tetragonal BaGe2P2 (P4_2mc, no. 105) by HSE06 + SOC -> ni(600 K) 1.8e+14 cm^-3, ni(900 K) 2.4e+16 cm^-3
β-barium pentafluoroaluminate, F(i) by r2SCAN with HSE06 band edges -> number of singly occupied orbitals in the +1 charge state 0.00, number of singly occupied orbitals in the 0 charge state 1, number of singly occupied orbitals in the -1 charge state 0.00
cubic CuPt7 (Fm-3m, no. 225), uniaxial strain ∥ [111]: +1% by GFN1-xTB (tight binding) -> cell volume per atom 16.8 A^3/atom; vs measured: unstrained CuPt7 (Fm-3m): volume 14.77 Å³/atom (diffraction)
triclinic RbCON4H (P-1, no. 2) by r2SCAN -> Rb 4p orbital occupancy per atom 6.0, occupied Rb 4p band center relative to the valence band maximum -9.28 eV, C 2p orbital occupancy per atom 1.9, occupied C 2p band center relative to the valence band maximum -6.45 eV, O 2p orbital occupancy per atom 4.8, occupied O 2p band center relative to the valence band maximum -2.91 eV
orthorhombic Al2AuCa (Cmcm, no. 63), (001) face, thickness t = 14.0 Å by r2SCAN+SOC -> D(E) averaged from about 0.2 eV below to about 0.2 eV above EF 0.524 states/eV per atom
trigonal IrPtCaO6 (P-31c, no. 163) by r2SCAN -> incompressibility 110 GPa
monoclinic AcCsSeS (P2/m, no. 10) by r2SCAN -> formation energy -2.14 eV atom⁻¹
monoclinic Nb6O (C2/m, no. 12) by r2SCAN -> shortest Nb–O distance 2.07 angstrom